Computed values

Crystal, Space group, Functional, Result, measured
Rb2RuCl5F, I4mm, r2SCAN+rVV10, critical temperature for antiferromagnetic order 20 K; magnetic transition temperature from mean-field theory (MFT) 26 K; Weiss constant θ -29 K; energy width of the spin-wave spectrum 7.0 meV; maximum magnon velocity 5.0 km/s; minimum spin-wave velocity 3.6 km/s, -
magnesium manganese vanadium oxide (MgMnV2O6), Cm, r2SCAN+U, critical temperature for antiferromagnetic order 31 K; magnetic transition temperature from mean-field theory (MFT) 177 K; Weiss constant θ -29 K, -
MnPS3, R-3, r2SCAN meta-GGA, critical temperature for antiferromagnetic order 120 K; magnetic transition temperature from mean-field theory (MFT) 212 K; Weiss constant θ -249 K; energy width of the spin-wave spectrum 22 meV; maximum magnon velocity 12 km/s; minimum spin-wave velocity 1.8 km/s, "MnPS3 (C2/m): Néel temperature = 78 K (roughly, from the magnetic susceptibility, on a single crystal), Curie-Weiss temperature = -217 K, highest magnon energy = 11.55 meV (at 1.8 K, by inelastic neutron scattering, on a single crystal)"
CrMn2O6Sb, P2_1/c, r2SCAN+U, critical temperature for antiferromagnetic order 39 K; magnetic transition temperature from mean-field theory (MFT) 62 K; Weiss constant θ -95 K; energy width of the spin-wave spectrum 11 meV; maximum magnon velocity 2.9 km/s; minimum spin-wave velocity 0.96 km/s, -